Computed values

DFT (r2SCAN) gives orthorhombic Ag₃Sn a volume of 19 Å³/atom. Experiment gives it a volume of 18.49 Å³/atom (diffraction).

DFT (r2SCAN) gives the calcium zinc antimonide CaZn₂Sb₂ (P-3m1, #164) (-1% (0001) biaxial strain) a volume of 25 Å³/atom. Experimentally, unstrained CaZn2Sb2 (P-3m1) has a volume of 25.50 Å³/atom (diffraction).

DFT (LDA) predicts that RbAuPo (P6₃/mmc, #194) has a volume of 33 Å³/atom.

r²SCAN+rVV10 predicts that NaLuCl4 (I-42m) has a volume of 27 Å³/atom.

r²SCAN+U gives LiFe2F6 (C2) a volume of 11 Å³/atom. Experiment gives LiFe2F6 (P42nm) a volume of 11.34 Å³/atom (diffraction).

DFT (r2SCAN) predicts that the potassium molybdenum arsenide K₂MoAs₂ (R-3, #148) (spin-unpolarized) has a volume of 28 Å³/atom.

DFT (r2SCAN) predicts that KSb₃O₄Br₂ (Amm2, #38) has a volume of 20 Å³/atom.

DFT-PBE gives Mn2CoZnC (P4/mmm) a volume of 11 Å³/atom.

PBE+D3 predicts that the calcium oxide CaO has a volume of 14 Å³/atom. In experiments on CaO (Fm-3m), the volume is 13.95 Å³/atom (298 K, diffraction).

DFT (r2SCAN) predicts that the palladium platinum aluminum silicide Pd₃PtAl₃Si (R3, #146) has a volume of 14 Å³/atom.

DFT-PBEsol gives Ag11As (C2/m) a volume of 17 Å³/atom.

DFT (LDA) gives GeSb₂Te₄ (I-4m2, #119) a volume of 30 Å³/atom.